Simulation summary

| Formula | Symmetry | Theory | Average volume per atom [A^3/atom] | measured |
|---|---|---|---|---|
| rhombohedral Ni3Se2 | R32 | N12 | 14.5 | volume = 15.22 Å³/atom (diffraction) |
| ZrSnSSe₃ | Cm | rev-vdW-DF2 | 25.4 | - |
| Tb6Mn23 | Fm-3m | r2SCAN | 17.9 | - |
| ZrPdSi | P-62m | MS0 | 16.3 | - |
| La₃RhIr | C2/m | r2SCAN | 30.0 | - |
| Ag5Au3CuSn2 | Cm | PET-OMat-S (machine-learned potential) | 19.4 | - |
| ruthenium monosilicide (RuSi) | Cmcm | r2SCAN-L | 14.9 | - |
| CoAg₄Cu₅ | P3m1 | PBEsol | 13.6 | - |